First-principles data

BaAgI₃ (C2/m) by r²SCAN+rVV10 => EFG tensor eigenvalue Vzz for Ag 4.28 ×10²¹ V/m², silver electric field gradient (EFG) asymmetry parameter 0.90, EFG tensor eigenvalue Vzz for Ba -4.99 ×10²¹ V/m², barium electric field gradient (EFG) asymmetry parameter 0.43, Ba quadrupolar coupling constant CQ (absolute value) 28.5 MHz, highest pure quadrupole resonance frequency of barium 14.7 MHz
LiYSc₄S₈ (R3m) by DFT-r2SCAN => electron effective mass mn* (density of states) 1.2 m₀, electron effective density of states (Nc) at room temperature 3.1e+19 per cm³, E_CB2 − E_CB1 0.00 eV, effective mass of holes 1.6 m₀, valence-band density-of-states effective mass 2.7 m₀, 300 K effective density of valence-band states NV 1.1e+20 per cm³
BaLa₂Ge₂S₈ (Cc) by r²SCAN and r²SCAN+rVV10 (remark: signs depend on the cell's orientation) => lattice-mediated part of the Pockels coefficient r11 0.09 pm/V, lattice-mediated part of the Pockels coefficient r31 0.77 pm/V, lattice-mediated part of the Pockels coefficient r13 -0.42 pm/V, lattice-mediated part of the Pockels coefficient r33 -0.42 pm/V, lattice-mediated part of the Pockels coefficient r21 0.18 pm/V, lattice-mediated part of the Pockels coefficient r62 0.16 pm/V
3C-SiC(001) contacted by WIr₃ by r²SCAN with HSE06 band edges (remark: this method failed its lab check) => Schottky barrier Φn 0.76 eV, Schottky barrier Φp 1.46 eV
Na₄Ni(P₂O₇)F₂ (Imma) by DFT-HSE06 => optical dielectric constant 2.22, refractive index 1.49, double refraction 0.007, electronic zero-frequency reflectivity R(0) 0.039, clamped-ion polarisability 14.1 Å³ per formula unit
NaBNH₅ (Pbca) by r²SCAN+rVV10 shifted to the HSE06 gap => real part of the refractive index for E ∥ a at 589 nm 1.58, index of refraction for b-polarized light (589 nm) 1.57, RI at 589 nm (along c) 1.56
tungsten trioxide (001)/neodymium nitride (100) heterojunction by r²SCAN+rVV10 with HSE06 band edges (remark: 4f levels left out) => VBO (WO₃ relative to NdN) -2.32 eV, CBO (WO₃ relative to NdN) -1.15 eV
ZnP (Pbca), holes by r²SCAN with spin–orbit coupling (remark: The undoped crystal's own electrons and holes change the coefficient by 10 μV/K or more up to 10¹⁸ per cm³ at 900 K, and the second set's often at heavier doping and lower temperature too. Those values hang on the gap, and on giving electrons and holes the same relaxation time. r2SCAN usually makes a gap too narrow. HSE06 gives these bands a gap of 1.41 eV) => thermoelectric power at room temperature and a carrier density of 1e+18 cm⁻³ 464 uV/K, thermoelectric power at room temperature and a carrier density of 1e+19 cm⁻³ 269 uV/K, thermoelectric power at room temperature and a carrier density of 1e+20 cm⁻³ 99 uV/K, thermoelectric power at room temperature and a carrier density of 1e+21 cm⁻³ 23 uV/K
FeIrSe₃ (Cmc2₁) by DFT-PBEsol => electronic DOS in a window of about ±0.2 eV centered on the Fermi energy 0.417 states/eV per atom
C₂H₁₀Cl₂N₂ (P2₁/c) by r²SCAN+rVV10 => elastic modulus c46 0.0 GPa
Ba2ZnF6 (Cmce) by r²SCAN shifted to the HSE06 gap => real part of the refractive index for E ∥ a at 589 nm 1.57, index of refraction for b-polarized light (589 nm) 1.56, RI at 589 nm (along c) 1.56
RbNpCl5 (C2/c) by r²SCAN+rVV10 => E_hull 45 meV per atom, cohesive energy (E_coh) 4.00 eV atom⁻¹, theoretical density 3.87 g/cc, formation energy per atom including spin-orbit coupling -2.234 eV atom⁻¹
PdAg₂Sn₄ (R3̄m) by BEEF-vdW => electronic DOS in a window of about ±0.2 eV centered on the Fermi energy 0.479 states/eV per atom
Ba₃PdAl₁₀O₂₀ (C2/m), valence-band holes by r²SCAN with spin–orbit coupling => thermoelectric power at room temperature and a carrier density of 1e+18 cm⁻³ 681 uV/K, thermoelectric power at room temperature and a carrier density of 1e+19 cm⁻³ 482 uV/K, thermoelectric power at room temperature and a carrier density of 1e+20 cm⁻³ 282 uV/K, thermoelectric power at room temperature and a carrier density of 1e+21 cm⁻³ 71 uV/K
MoVS₃Se (P1), Ta substituting for Mo (next to 4 S and 2 Se), substituted fraction x = 1/4 by HSE06+D3(BJ) => electronic DOS in a window of about ±0.4 eV centered on the Fermi energy 0.141 states/eV per atom, spin polarization around the Fermi energy -34.37 %, total spin moment ms of the cell 4.624 Bohr magnetons, largest atomic spin magnetic moment 1.261 Bohr magnetons
In2GaAl3Sb6 (P-4m2) by DFT-HSE06 => theoretical direct band gap 1.180 eV
Ba2PtO3 (Immm), (110) surface, ending in half a plane of O over Ba2PtO2 by DFT-r2SCAN => electron work function 3.64 eV
WGe2 on diamond(001) by DFT-r2SCAN => interfacial energy σ 4.49 J m-2
Cs₂MgCl₄ (I4/mmm) by DFT-HSE06 => mean atomic volume 31.9 Å³ per atom [experiment: Cs2MgCl4 (Pnma): volume = 34.72 Å³/atom (diffraction)]
Ti₂PtAl₃ (R3̄m) by DFT-HSE06 => lowest zone-center optical phonon frequency (negative if imaginary) 86.37 cm⁻¹
Ga₅P₃Se₃ (Pmm2), native P interstitial by DFT-HSE06 => charge-state transition level (+1/-1) referenced to the VBM 0.88 eV, charge-state transition level (+1/-1) under the CBM 0.71 eV
glassy Al₂SiO₅, In substituting for Al, site-to-site average by DFT-HSE06 (remark: this method failed its lab check; a learned potential made the glass; HSE06 spreads holes too much in silica; the carrier often lies away from the defect) => charge-state transition level (+1/0) referenced to the VBM 0.64 eV, charge-state transition level (+1/0) under the CBM 5.10 eV
Zn3GeF8 (Cm) by DFT-r2SCAN => number of electrons in occupied 3d states per Zn atom 10, DOS-weighted average of E − E_VBM over occupied Zn 3d states -3.76 eV, number of electrons in occupied 4s states per Ge atom 1.7, DOS-weighted average of E − E_VBM over occupied Ge 4s states -3.55 eV, number of electrons in occupied 4p states per Ge atom 0.9, DOS-weighted average of E − E_VBM over occupied Ge 4p states -3.39 eV
NaBaCdP (P4/nmm) by DFT-HSE06 => mean atomic volume 29.8 Å³ per atom